Computed values

PBE+D3(BJ) run on Hf2ZrTiN4Br4 in Fmm2, sheet, 2 layers finished: cleavage energy = 0.27 J/m2
r2SCAN+rVV10 run on tetragonal LiBF₄ in I4₁/amd (remark: without LO-TO splitting) finished: highest zone-center phonon frequency = 1093 cm-1
DFT (PBEsol) run on HfZrCO in P4/mmm (remark: without LO-TO splitting) finished: highest zone-center phonon frequency = 550 cm-1
PBE+D3(BJ) run on zinc-blende ZnS in F-43m, -2.4% uniaxial strain along [111] finished: energy relative to the unstrained cell = 3.703 meV/atom, uniaxial stress, positive in tension = -2.477 GPa
r2SCAN+U run on cubic KPdCrF₆ in F4̄3m finished: formation energy = -2.52 eV/atom
r2SCAN, of the electrons alone, at long wavelengths run on cubic LuInF₆ in Fm3̄m finished: refractive index = 1.405, birefringence = 0.000
PET-OMAD-S (machine-learned potential) run on hexagonal Be in P6₃/mmc finished: shear modulus (Hill average) = 133.7 GPa, Young's modulus (Hill average) = 292.1 GPa, elastic constant C11 = 280.2 GPa, elastic constant C12 = 39.35 GPa, elastic constant C13 = 32.03 GPa, elastic constant C33 = 308.2 GPa; vs measured: shear modulus 138 GPa (polycrystal, 298 K), Young's modulus 300 GPa (hcp, 293 K), C11 292.3 GPa (hcp, single crystal), C12 26.7 GPa (hcp, single crystal, 298 K), C13 14 GPa (single crystal, 300 K), C33 336.4 GPa (single crystal, 298 K, adiabatic)
r2SCAN+rVV10 run on LiCu2Al in Fm-3m finished: formation energy = -0.19 eV/atom